Calculated properties

With VASP (PBE), we obtain for Si in Ge(001) (strain −2%, Δμ_Sb = −0.12 eV) a surface energy of 0.322 J/m², a clearing potential of -0.616 eV, a distance to a phase boundary of 0.50 eV and a segregation energy of 0.0524 eV.
With r2SCAN+rVV10, we obtain for LaRhBe4Si2 in P4/mmm a density of 4.78 g/cm³, an energy above competing phases of 304 meV/atom, a cohesive energy of 4.67 eV/atom and a states at Fermi level of 0.40 per eV per atom.
Calculations on rhombohedral Sb in R-3m (+2% biaxial strain in the (0001) plane) with optB88-vdW yield a volume of 33 Å³ per atom. In the lab, unstrained Sb (R-3m) shows a volume of 29.99 Å³/atom (78 K, diffraction).
Calculations on ordered Hg2AsBr0.5Cl0.5 in Pmma with r2SCAN+rVV10 yield an electron effective mass of 0.11 electron masses.
With r²SCAN, we obtain for lead borophosphate in P3121 a density of 5.73 g/cm³, an energy above competing phases of -7 meV/atom and a cohesive energy of 5.61 eV/atom.
Calculations on CuCoO2(OH)2 in Pmc21 with r2SCAN+rVV10 yield a density of 5.21 g/cm³, an energy above competing phases of 8 meV/atom, a cohesive energy of 4.20 eV/atom and a states at Fermi level of 0.02 per eV per atom.
Calculations on CaFe6Ga6 in Immm with r²SCAN yield a formation energy of -0.2 eV per atom.
Calculations on Li3Lu3Te2O12 in R3 with HSE yield a computed least direct gap of 5.09 eV and a density of 7.05 g/cm³.
With HSE, we obtain for scheelite LuLF a computed band gap of 10.1 eV. In the lab, LiLuF4 (I41/a) shows a band gap of 10.4 eV (scheelite, single crystal).
Calculations on Na2Ra in I4/mmm with r²SCAN yield a density of 2.99 g/cm³, an energy above competing phases of 34 meV/atom, a cohesive energy of 1.19 eV/atom and a states at Fermi level of 0.71 per eV per atom.
With r²SCAN, we obtain for ordered SrMg1.2Hg0.8P2 in C2/m a hole mass in the heaviest direction of 1.08 mₑ, a holes' distance to the next band at their edge of 0.07 eV, an electrons' least distance to the next band, among the states near their edge of 0.03 eV, a holes' least distance to the next band, among the states near their edge of 0.02 eV, a distance from the electrons' edge to the other spin's of 0.00 eV and a distance from the holes' edge to the other spin's of 0.00 eV.
Calculations on Sr2CoSbO6 in C2/m with GGA-PBE yield a density of 5.84 g/cm³, an energy above competing phases of 77 meV/atom and a cohesive energy of 4.87 eV/atom.